Experimental results

As measured, PrNi2B2C (I4/mmm, Z = 2, diffraction) is found to have a unit-cell volume of 138.3 Å³. CuGaSe2 (chalcopyrite, I-42d, Z = 4) was studied experimentally, and its unit-cell volume equals 344.6 Å³. MgEr2Se4 (Fd-3m, 56 atoms per cell, powder, experimental value quoted from ICSD) was studied experimentally, and its unit-cell volume equals 1511 Å³. MgSO4 (Pnma, 24 atoms per cell, 300 K, diffraction) was studied experimentally, and its unit-cell volume equals 273.3 Å³. As measured, CsH (rock-salt, Fm-3m, Z = 4) is found to have a unit-cell volume of 260.8 Å³. CdC6O4N2H4S3 (P212121, Z = 4, 293 K, diffraction) was studied experimentally, and its unit-cell volume equals 1006 Å³. Nd3Si2ClO8 (C2/c, Z = 4, diffraction) was studied experimentally, and its unit-cell volume equals 780.8 Å³. AlAs (cubic, F-43m, Z = 4) was studied experimentally, and its unit-cell volume equals 181.5 Å³. As measured, Li2TeO4 (P4122, Z = 4, diffraction) is found to have a unit-cell volume of 302.9 Å³. As measured, LaFe4P12 (Im-3, Z = 2, powder X-ray diffraction) is found to have a unit-cell volume of 480.3 Å³. As measured, CuH12Br4N2O2 (P42/mnm, 42 atoms per cell, diffraction) is found to have a unit-cell volume of 512.4 Å³. As measured, Y3Rh (Pnma, 16 atoms per cell, powder X-ray diffraction) is found to have a unit-cell volume of 431.1 Å³. As measured, Ge5Bi2Te8 (trigonal, P-3m1, Z = 1) is found to have a unit-cell volume of 433.8 Å³. As measured, Sr3MoN4 (Pbca, Z = 8, diffraction) is found to have a unit-cell volume of 1170 Å³. Ni2MnSn (D0_3, Fm-3m, Z = 4) was studied experimentally, and its unit-cell volume equals 220.9 Å³. As measured, Ho2O3 (cubic C-type (bixbyite), Ia-3, 80 atoms per cell) is found to have a unit-cell volume of 1193 Å³. Li3NbO4 (cubic, I-43m, 64 atoms per cell, powder X-ray diffraction) was studied experimentally, and its unit-cell volume equals 599.7 Å³. BaNbO3 (perovskite, Pm-3m, Z = 1, first of two samples, powder diffraction) was studied experimentally, and its unit-cell volume equals 68.18 Å³. TaN (WC type, P-6m2, Z = 1, formed under pressure) was studied experimentally, and its unit-cell volume equals 21.34 Å³. Bi3Ni (orthorhombic, Pnma, Z = 4, 300 K, Pnma setting, powder XRD) was studied experimentally, and its unit-cell volume equals 418 Å³. As measured, Sr2CrO3FeAs (tetragonal Sr2GaO3CuS type, P4/nmm, Z = 2, 297 K, X-ray powder diffraction) is found to have a unit-cell volume of 241.6 Å³. As measured, Na3CrF6 (P21/c, 20 atoms per cell, diffraction) is found to have a unit-cell volume of 247.8 Å³. As measured, Cs2CeCl6 (K2GeF6 type, P-3m1, 9 atoms per cell) is found to have a unit-cell volume of 292.3 Å³. LiAl (NaTl type, Fd-3m, 16 atoms per cell, measured at 300 K, corrected to 10 K for thermal expansion) was studied experimentally, and its unit-cell volume equals 253.6 Å³.